First-principles data

According to rVV10, C34H42N6NiS4 [P-1] (at 1.5 GPa) (remark: doubtful: the cell isn't fully relaxed; without LO-TO splitting) has a maximum zone-center phonon frequency (no LO-TO splitting) of 3162 cm⁻¹.
At the DFT (r2SCAN) level, triiron nitride [C2221, #20] (remark: has imaginary modes; without LO-TO splitting) shows a maximum zone-center phonon frequency (no LO-TO splitting) of 563 cm⁻¹.
At the DFT-PBEsol level, AuCdAlS3 [Cm, #8] (remark: without LO-TO splitting) shows a maximum zone-center phonon frequency (no LO-TO splitting) of 469 cm⁻¹.
At the hybrid DFT (HSE06) level, Mg2CdPt3Zn2 [Immm, #71] (remark: without LO-TO splitting) shows a maximum zone-center phonon frequency (no LO-TO splitting) of 278 cm⁻¹.
At the r2SCAN+U level, BaCo2(PO4)2 [P-3, #147] (remark: without LO-TO splitting) shows a maximum zone-center phonon frequency (no LO-TO splitting) of 1196 cm⁻¹.
According to MACE-MPA-0+D3(BJ) (machine-learned potential), α-nitrogen [Pa-3, #205] (external pressure of 1 GPa) (remark: without LO-TO splitting) has a maximum zone-center phonon frequency (no LO-TO splitting) of 2426 cm⁻¹. As measured, N2 (Pa-3) at ambient pressure has a highest zone-centre phonon of 2328 cm⁻¹ (Raman).
At the DFT-PBEsol level, Rh4AgLi [Pmmm, #47] (sheared by +3.6% between the [010] and [001] axes) (remark: without LO-TO splitting) shows a maximum zone-center phonon frequency (no LO-TO splitting) of 534 cm⁻¹.
According to DFT-PBEsol, Ga2B2N3As [Cm, #8] (remark: without LO-TO splitting) has a maximum zone-center phonon frequency (no LO-TO splitting) of 921 cm⁻¹.
According to SevenNet-l3i5 (machine-learned potential), Y4CoRhPd [P2/m, #10] (remark: without LO-TO splitting) has a maximum zone-center phonon frequency (no LO-TO splitting) of 180 cm⁻¹.
According to DFT-PBEsol, monoclinic Cu2SiS3 [Cc] (+1.5% biaxial strain in the (001) plane) (remark: without LO-TO splitting) has a maximum zone-center phonon frequency (no LO-TO splitting) of 527 cm⁻¹.
According to DFT (r2SCAN), Ge4SnTe5 [Immm] (remark: without LO-TO splitting) has a maximum zone-center phonon frequency (no LO-TO splitting) of 148 cm⁻¹.
According to PET-OMat-S+D3(BJ) (machine-learned potential), Sn3PtS6Se2 [P3m1, #156] (under uniaxial strain of +2.4% in the [11-20] direction, other dimensions fixed) (remark: without LO-TO splitting) has a maximum zone-center phonon frequency (no LO-TO splitting) of 338 cm⁻¹.